Laboratory data

By experiment, one obtains for Na2H14C6S2Cl2O9 (C2/c, Z = 4, 293 K, diffraction) a unit cell volume of 1580 Å³.

By experiment, one obtains for TaAs (tetragonal NbAs-type, I41md, 8 atoms per cell, 300 K, powder XRD) a unit cell volume of 137.5 Å³.

By experiment, one obtains for TeH12C4Se2Cl4 (P21/c, 46 atoms per cell, 100 K, diffraction) a unit cell volume of 651.5 Å³.

Measurements on MnSi (P213, 8 atoms per cell, diffraction) yield a unit cell volume of 94.69 Å³.

Measurements on NaCeSe2 (NaFeO2 type, R-3m, hexagonal axes, Z = 3) yield a unit cell volume of 332.9 Å³.

Measurements on NaFeP2O7 (P21/c, 44 atoms per cell, 300 K, diffraction) yield a unit cell volume of 506.9 Å³.

By experiment, one obtains for La2Se3O9 (Pnma, Z = 4, 300 K, diffraction) a unit cell volume of 847.1 Å³.

By experiment, one obtains for Rb2Be3Cd2F12 (P213, Z = 4, diffraction) a unit cell volume of 1120 Å³.

Measurements on Lu2SiO5 (C2/c, 64 atoms per cell, 293 K, diffraction) yield a unit cell volume of 821.7 Å³.

By experiment, one obtains for SrGeP2O8 (C2/c, 48 atoms per cell, 293 K, diffraction) a unit cell volume of 584.2 Å³.

By experiment, one obtains for Sc2MnB2Rh5 (P4/mbm, 20 atoms per cell, diffraction) a unit cell volume of 268.6 Å³.

Measurements on Ba2TiO4 (Pna21, 84 atoms per cell, diffraction) yield a unit cell volume of 1477 Å³.

Measurements on C6H10NO3 (P-1, 40 atoms per cell, 120 K, diffraction) yield a unit cell volume of 344.5 Å³.

Measurements on KAlSi2O6 (leucite (low-temperature form), I41/a, Z = 16) yield a unit cell volume of 2356 Å³.

By experiment, one obtains for BaGd2PdO5 (P4/mbm, 18 atoms per cell, diffraction) a unit cell volume of 256.4 Å³.

By experiment, one obtains for LiVCuO4 (Imma, 28 atoms per cell, X-ray diffraction) a unit cell volume of 286.4 Å³.

By experiment, one obtains for Nd4Os6O19 (cubic, La4M6O19 type, I23, Z = 2, X-ray diffraction) a unit cell volume of 718.6 Å³.

By experiment, one obtains for Gd6FeBi2 (P-62m, 9 atoms per cell, 210 K, diffraction) a unit cell volume of 256.6 Å³.

By experiment, one obtains for CeCo9Ge4 (I4/mcm, 56 atoms per cell, polycrystal, 295 K, powder XRD) a unit cell volume of 756.9 Å³.

Measurements on NH8CuC3O6 (P-1, Z = 2, 293 K, diffraction) yield a unit cell volume of 350.3 Å³.

By experiment, one obtains for Bi2Se3 (tetradymite, R-3m, hexagonal axes, Z = 3, 298 K) a unit cell volume of 426.3 Å³.

Measurements on CaF2 (fluorite, Fm-3m, Z = 4) yield a unit cell volume of 163 Å³.

Measurements on ZnH8C12N2O4 (P43212, 108 atoms per cell, 198 K, diffraction) yield a unit cell volume of 1208 Å³.

By experiment, one obtains for YbPt2 (Fd-3m, Z = 8, diffraction) a unit cell volume of 402.1 Å³.

By experiment, one obtains for K2CuSCl2O4 (Pnma, Z = 4, diffraction) a unit cell volume of 765.6 Å³.

By experiment, one obtains for La2TiO5 (Pnma, Z = 4, diffraction) a unit cell volume of 495.2 Å³.

Measurements on PRh2 (Fm-3m, Z = 4, diffraction) yield a unit cell volume of 166.8 Å³.

By experiment, one obtains for SiO2 (P42/mnm, Z = 2, polycrystal, X-ray diffraction) a unit cell volume of 46.46 Å³.

By experiment, one obtains for LiDyS2 (R-3m, hexagonal axes, Z = 3) a unit cell volume of 242.9 Å³.

By experiment, one obtains for Li2GaAu (F-43m, 16 atoms per cell) a unit cell volume of 236.9 Å³.

By experiment, one obtains for CeRu4Sb12 (Im-3, Z = 2, X-ray diffraction) a unit cell volume of 795.5 Å³.

Measurements on RbCuO2 (Cmcm, 16 atoms per cell, diffraction) yield a unit cell volume of 312 Å³.